* C54 TiSi2(110) surface (Fddd, orthorhombic), thickness t = 4.1 Å: HSE06 hybrid DFT (remark: doubtful: it includes the strain energy of another functional's geometry) surface energy 2.1 J/m2
* R-3m Cs2O(0001) on R-3m Ba2NF(0001): r2SCAN+rVV10 with HSE06 band edges valence offset (film less substrate) 0.728 eV, conduction offset (film less substrate) 1.16 eV
* Cs2KCuF6 (Fm-3m, cubic), (111) plane strained biaxially by -1.6%: MACE-MPA-0 (machine-learned potential) (remark: without LO-TO splitting) highest zone-center phonon 454 cm-1
* InCrS3 (P21/m): r2SCAN+rVV10 hole density of states mass 1.5 m_e, effective density of valence states at 300 K 4.4e+19 per cm³, distance to the next valence band of its spin 0.33 eV
* V12PtSi3 (Pmmm): r2SCAN meta-GGA width of hyperbolic range 0.00 eV, mean interband ε2 from 800 to 2500 nm 60
* Rh6Sn5B2 (P-62m, hexagonal): r2SCAN meta-GGA resistivity at 300 K 20 μΩ cm
* Ni3Sn/ZrO2 stack: r2SCAN meta-GGA (remark: a learned potential made the glass) work function of the parted electrode 4.329 eV, unrelaxed work of separation 0.805 J/m²
* Zr2FeGa8 (P4/mmm), (113) surface: r2SCAN meta-GGA surface energy 0.9 J/m2
* Ca3Mg7Rh4 (C2/m, monoclinic): r2SCAN meta-GGA formation energy -0.3 eV/atom
* scheelite-type RbIO4, fluorine on the oxygen site (FO), μi fixed by the host's decomposition phases: r2SCAN with HSE06 band edges formation energy with Fermi level at valence band top (charge +1) -1.55 eV, formation energy with Fermi level at valence band top (charge 0) 0.98 eV, formation energy with Fermi level at valence band top (charge -1) 3.59 eV
* MnNiV2O7 (C2, monoclinic), -4.5% [001] uniaxial strain: PBE0 (remark: not the ground state) largest spin moment on one atom 4.530 μB
* BaTcO3 (Pm-3m, cubic), u: 4.0, j: 0.53, double counting: following, bands: r2scan, kelvin: 600: r2SCAN+DMFT at 600 K with U = 4 eV and J = 0.53 eV magnetic ions' share of the states at the poorer edge of the gap by DMFT, taken as 0 if there is no gap or a wide band sets it 69 %
* Ra2YBiO6 (Fm-3m): HSE06 hybrid DFT computed least direct gap 3.57 eV
* VRu (P4/nmm, tetragonal): r2SCAN meta-GGA volume 13 Å³/atom [measured: VRu (Pm-3m): volume = 13.37 Å³/atom (diffraction)]
* AgCuIn2Se4 (I-4, tetragonal), electron carriers: HSE06 with spin–orbit coupling Seebeck coefficient at 300 K (doping 1e+18 per cm³) -191 μV/K, Seebeck coefficient at 300 K (doping 1e+19 per cm³) -62 μV/K
* SnWO4 (Pnna), (010) surface, ending in half a plane of Sn over O: r2SCAN meta-GGA outer atoms move out from slab middle (Sn) -0.46 Å
* LaWN3 (R3m, rhombohedral): r2SCAN meta-GGA r2SCAN gap without the coupling 1.01 eV [measured: LaWN3 (R3c): band gap = 1.2 eV (powder)]
* Fm-3m NaF(100) on Fm-3m KF(100): r2SCAN+rVV10 work of separation 0.235 J/m², shortest distance across 2.38 Å, interface dipole 0.609 eV
* F-43m GaSb(100) on Cmce P(010): r2SCAN+rVV10 work of separation 0.390 J/m², shortest distance across 2.74 Å, interface dipole 0.0385 eV
* BiGa2Al(BO3)4 (C2, monoclinic): r2SCAN meta-GGA electron effective mass 1.10 m_e
* BiPtTe (P21/m): r2SCAN+rVV10 formation energy -0.3 eV/atom
* Zr6RuSn2 (P-62m, hexagonal): r2SCAN meta-GGA volume 22 Å³/atom
* TlLiZn3O4 (Cm, monoclinic): HSE06 hybrid DFT computed band gap 3.0 eV
* CaTi2O4 (Cmcm), Sc substituting for Ca, 1 in 6: DFT-LDA (remark: doubtful: it includes the strain energy of another functional's geometry) substitution energy 0.2 eV